Computed values

r²SCAN+U run on orthorhombic Fe₄O₃F₅ (Cmcm), at 300 K finished: frequency below which heat is carried in 100 nm grains (50%) = 101 cm-1, frequency below which heat is carried in 100 nm grains (90%) = 248 cm-1
r²SCAN+rVV10 with HSE06 band edges run on rutile IrO₂(110) on top of chalcopyrite-type CuPN₂(101) (remark: this method failed a lab check: a barrier's change between two metals on one substrate) finished: electron barrier = 2.01 eV, hole barrier = 1.28 eV
r²SCAN run on rhombohedral sodium cerium neptunium sulfide Na₄Ce₃NpS₈ (R3̄m) finished: energy above hull = 0.0 meV/atom, cohesive energy = 4.82 eV/atom, density = 4.23 g/cm³, formation energy with spin-orbit coupling = -2.021 eV/atom
r²SCAN+rVV10 run on hexagonal gallium telluride finished: shear modulus = 17 GPa, Young's modulus = 42 GPa
r²SCAN+rVV10 run on hexagonal Ta₃CN₂ (P6̄2m) finished: density = 14.79 g/cm³, energy above competing phases = 126 meV/atom, cohesive energy = 8.12 eV/atom, states at Fermi level = 0.48 per eV per atom
LDA run on orthorhombic boron monosulfide (Fmm2) (remark: without LO-TO splitting) finished: top optical phonon = 1023 cm-1; vs experiment: BS (rhombohedral, gamma-GaS type, R-3m): highest zone-centre phonon = 1047 cm⁻¹ (powder, 300 K, Raman spectroscopy)
GGA-PBEsol run on Ag3Si (Cmmm) (remark: without LO-TO splitting) finished: top optical phonon = 201 cm-1
r²SCAN run on hexagonal YbMg₂ intermetallic (P6₃/mmc) finished: bulk modulus = 34 GPa
HSE run on trigonal lead magnesium sulfide Pb₃Mg₅S₈ (P3m1) finished: theoretical band gap = 1.76 eV
r²SCAN run on tetragonal BeCu₂SiSe₄ (I4̄) finished: net moment = 0.00 μB/atom
r²SCAN+rVV10 run on TiRuS3 (P-1) finished: volume = 16.7 Å³/atom
r²SCAN run on Ba2Cu3Al5 (Ibam) finished: field gradient Vzz (Ba) = 1.14 ×10²¹ V/m², field gradient's asymmetry (Ba) = 0.01, quadrupole coupling size (Ba) = 6.52 MHz, highest NQR line (Ba) = 3.26 MHz